DFT results

We ran HSE06 on ordered Sc0.75Al0.25N in Pm-3m, no. 221 (uniaxially strained by -2.25% along [001]) and found that its calculated band gap is 1.34 eV.
When CsBrF6 in R-3m (on the lattice of CsClF6) is calculated with DD-RSH-CAM, the calculated band gap is 7.50 eV.
When Mn3Ga in Pm-3m, no. 221 is calculated with PBEsol+DMFT, the calculated band gap is 0.00 eV. In the lab, Mn3Ga (tetragonal DO22, I4/mmm) shows a band gap of 0 eV (a metal, no gap).
When K2NaScCl6 in P2_1/c, no. 14 is calculated with HSE06, the calculated band gap is 5.77 eV.
When MgSe2O7 in P-1, no. 2 is calculated with r2SCAN, the calculated band gap is 3.96 eV.
When Hf3Ga2 in P4/mbm, no. 127 ((001)-plane biaxial strain: +2%) is calculated with HSE06, the calculated band gap is 0.00 eV.
We ran HSE06 on Na2BiPuO6 in R3, no. 146 and found that its calculated band gap is 1.77 eV.
When MgOBr in C2/m is calculated with ωB97X, the calculated band gap is 9.08 eV.
We ran r²SCAN50 on MgZn2O3 in P-3m1, no. 164 and found that its calculated band gap is 7.28 eV. Measurements on MgZn2O3 (alloy, P63mc) find a band gap of 3.99 eV (film, optical transmission).
We ran HSE06 on MgZr4O9 in P4/n and found that its calculated band gap is 5.39 eV.
When Rh7Al in Fm-3m, no. 225 ((001)-plane biaxial strain: -2.25%) is calculated with HSE06, the calculated band gap is 0.00 eV.
When RhAsSe in P2_13, no. 198 (under biaxial strain of +1.5% in the (111) plane, other dimensions fixed) is calculated with LDA, the calculated band gap is 0.67 eV.
When RbMgCrCl6 in P312, no. 149 is calculated with PBEsol+DMFT, the calculated band gap is 2.24 eV.
We ran an optimally tuned hybrid with spin-orbit coupling on AgInSeS in I212121 and found that its calculated band gap is 1.55 eV.
We ran HSE06 on Cs3SrAg2(SCN)7 in I-42m, no. 121 and found that its calculated band gap is 4.52 eV.
When Ca3EuSn8 in P-3m1, no. 164 is calculated with PBEsol, the calculated band gap is 0.00 eV.
We ran HSE06 on RbNaLiAs in R3m, no. 160 and found that its calculated band gap is 0.48 eV.
We ran HSE06 on CoCu3 in Cmmm and found that its calculated band gap is 0.00 eV.
When C6H12PON3 in R3m, no. 160 is calculated with HSE06, the calculated band gap is 5.44 eV.
We ran HSE06 on RbSrNbS4 in P2_1/m, no. 11 and found that its calculated band gap is 3.06 eV.
When braunite (Mn7SiO12) is calculated with PBE0, the calculated band gap is 2.59 eV.
When LiInSeS in R3m is calculated with HSE06, the calculated band gap is 1.88 eV.
We ran HSE06 on Cu2Mn3Cr(PO4)6 in P1, no. 1 and found that its calculated band gap is 2.11 eV.
We ran HSE06 on thorium oxycarbonate in P-62c, no. 190 and found that its calculated band gap is 6.19 eV.
When Zr3N4 in Pnma is calculated with r2SCAN, the calculated band gap is 1.32 eV. In the lab, Zr3N4 (Pnma) shows a band gap of 1.8 eV (optical absorption).
We ran RS-DDH on Rb2SnCl4 in C2/m, no. 12 and found that its calculated band gap is 4.57 eV.
When Pb4SnS4Se in Cm is calculated with LDA, the calculated band gap is 0.25 eV.
We ran TM on niobium subcarbide in P-3m1, no. 164 ((10-10)-plane biaxial strain: +2.25%) and found that its calculated band gap is 0.00 eV. Measurements on unstrained NbC0.5 (alloy, orthorhombic) find a band gap of 0 eV (a metal, no gap).
We ran HSE06 on AgZn2AlSe4 in I-4, no. 82 and found that its calculated band gap is 2.05 eV.
We ran HSE06 on tetragonal lanthanum niobate and found that its calculated band gap is 5.78 eV. As measured, LaNbO4 (C2/c) has an optical gap of 4.35 eV (from a fit that allows for excitons, at an unstated temperature, by diffuse reflectance, on a powder).
When V4WC4N in R-3m, no. 166 is calculated with HSE06, the calculated band gap is 0.00 eV.
When Cu3NbTe2Se2 in Cmm2, no. 35 is calculated with HSE06+D3, the calculated band gap is 1.56 eV.